Computed values

Calculations on LiY2MgRh8 (#115) with PBEsol yield a logarithmic mean energy of the phonons that couple of 13.3 meV, a London penetration depth without defects of 63 nm, a coherence length without defects of 31 nm, a spread of the superconducting gap over the Fermi surface of 20 % and a product of λ and the phonons' mean square energy of 213 meV².

With PET-OMAD-S (machine-learned potential), we obtain for ScAgSe2 (#164) (under biaxial strain of -0.75% in the (0001) plane) a volume of 20.6 Å³/atom.

With r2SCAN, we obtain for zinc-blende InP (at p = 2 GPa) a hole mass (harmonic mean over directions) of 0.177 m_e. Experimentally, InP (F-43m) at ambient pressure has a hole mass of 0.56 m_e (300 K).

Calculations on B32 LiGa (under biaxial strain of -1% in the (001) plane) with MACE-MPA-0 (machine-learned potential) yield a volume of 15.1 Å³/atom. Experiment gives unstrained LiGa (Fd-3m) a volume of 14.67 Å³/atom (diffraction).